| crystal | space group | system | functional | remark | result | observed |
|---|---|---|---|---|---|---|
| tetragonal Fr2NbSeCl5 | I4mm | - | DFT-PBEsol | - | static dielectric constant 7.3 | - |
| W2IrPt | P2/m | 4 + 4 superlattice | r2SCAN-L | doubtful: it includes the strain energy of another functional's geometry | heat of formation -0.23 eV atom⁻¹ | - |
| Gd contact on InGaP2(001) | - | - | DFT-r2SCAN | - | interface energy -3.91 J m⁻² | - |
| Ni11Ge2Se4 | P4mm | - | r2SCAN+rVV10 | - | heat of formation -0.29 eV atom⁻¹ | - |
| cubic ordered Mg0.25Zn0.75Se | P-43m | F substitutional on Se, at the defect's most favorable μ limit | r2SCAN with HSE06 band edges | - | energy of defect formation with the Fermi level at the gap centre 1.57 eV | - |
| tetragonal RbKMgH4 | I4mm | - | PBE0 | - | theoretical E_g (direct) 5.439 eV | - |
| tetragonal Cu2ZnGeTe4 | I-4 | hole transport | HSE06+SOC | - | (PF/τ)_max (600 K, abs(S) ≥ 100 μV/K) 14 ×10¹⁰ W/(m K² s); (PF/τ)_max (900 K, abs(S) ≥ 100 μV/K) 31 ×10¹⁰ W/(m K² s) | - |
| orthorhombic Rb2Se3 | Cmc2_1 | hole transport | HSE06+SOC | - | S (900 K, doping 1e+18 cm⁻³) 757 μV K⁻¹; S (900 K, doping 1e+19 cm⁻³) 566 μV K⁻¹; S (900 K, doping 1e+20 cm⁻³) 368 μV K⁻¹; S (900 K, doping 1e+21 cm⁻³) 171 μV K⁻¹ | - |
| Cs2KTlF6 | C2/m | - | DFT-r2SCAN | - | E above hull 0.0 meV/atom; cohesive energy of the solid 3.64 eV atom⁻¹; ρ 4.99 g/cm3; formation energy E_f calculated with spin–orbit coupling (SOC) -2.675 eV atom⁻¹ | - |
| hexagonal RbScS2 | P6_3/mmc | - | rev-vdW-DF2 | without LO-TO splitting | highest Γ-point phonon frequency 371 cm-1 | - |
| tetragonal VCoGe2 | P4/nmm | - | HSEsol | - | theoretical bandgap energy 0.00 eV | - |
| rhombohedral Li4RaBi2 | R-3m | - | r2SCAN+rVV10 | - | 6s orbital population per Bi atom (occupied states) 1.8; occupied Bi 6s band center relative to the valence band maximum -9.97 eV; 6p orbital population per Bi atom (occupied states) 4.9; occupied Bi 6p band center relative to the valence band maximum -1.48 eV | - |
| triclinic Ag3Zr2F14 | P-1 | - | r2SCAN and HSE06 | - | clamped-ion dielectric permittivity ε(∞) 2.74; ε_ionic 5.75; refractive index n 1.66; birefringence 0.180; below-gap reflectance 0.061; electronic part of the polarisability (α_el) 24.9 Å³ per formula unit | - |
| tetragonal Ag2SiP2 | I-42d | - | DFT-r2SCAN | - | vibrational frequency with the highest IR intensity 509 cm-1; absolute infrared intensity of the most intense band 784 km/mol; combined IR intensity of all vibrational modes 1426 km/mol; largest ω_LO among the polar modes 527 cm-1 | - |
| tetragonal Y2Pt9Bi | P4/mmm | - | DFT-r2SCAN | - | main component V_zz of the EFG tensor at Y 0.36 ×10²¹ V/m²; asymmetry parameter η of the Y EFG tensor 0.00; main component V_zz of the EFG tensor at Bi 5.50 ×10²¹ V/m²; asymmetry parameter η of the Bi EFG tensor 0.00; magnitude of the Bi quadrupole coupling constant 56.1 MHz; highest Bi NQR frequency 9.36 MHz | - |
| cubic rubidium auride | Fm-3m | - | DFT-r2SCAN | - | volume 42.2 Å3/atom | RbAu (Pm-3m): volume = 34.41 Å³/atom (293 K, diffraction) |